## Ca2Cd5 [Ibam]
r2SCAN results
cell volume per atom: 25 Å³/atom

## Na4BaAs2 [R-3m]
B3PW91 results
cell volume per atom: 27 Å³/atom

## TaTiW3 [I4mm]
PBEsol results
cell volume per atom: 16 Å³/atom

## chalcopyrite ZnSiP2 [I-42d]
r2SCAN results
cell volume per atom: 19 Å³/atom

## RhIn3 [P4_2/mnm], ε_biax = +0.75% in the (110) plane
PET-OMat-S (machine-learned potential) results
cell volume per atom: 23 Å³/atom

## Mg2Ni3Si2 [Pmma]
r2SCAN results
cell volume per atom: 14 Å³/atom

## Ca2YTaO6 [P2_1/c]
r2SCAN results
cell volume per atom: 13 Å³/atom

## CaAg5AlGa [Cmcm]
r2SCAN results
cell volume per atom: 18 Å³/atom

## Ca4YSe5 [I4/mmm]
r2SCAN+rVV10 results
cell volume per atom: 25 Å³/atom

## Pt2Ga [Fm-3m]
r2SCAN results
cell volume per atom: 16 Å³/atom
experiment: Pt2Ga (Pmma): volume 14.67 Å³/atom (diffraction)

## FeGaAl [I4mm], under 4 GPa pressure
r2SCAN+rVV10 results
cell volume per atom: 12 Å³/atom

## FeMo2S4 [C2/c]
r2SCAN results
cell volume per atom: 16 Å³/atom
experiment: FeMo2S4 (Cc): volume 16.37 Å³/atom (diffraction)

## Be2TeSe [Pna2_1]
r2SCAN+rVV10 results
cell volume per atom: 20 Å³/atom

## Zr2InN [R3m]
MS-B86bl results
cell volume per atom: 17 Å³/atom

## Mg2CdO3 [Immm]
r2SCAN+rVV10 results
cell volume per atom: 11 Å³/atom

## FeSi-type MnSi
r2SCAN+rVV10 results
cell volume per atom: 12 Å³/atom
experiment: volume 11.82 Å³/atom (diffraction)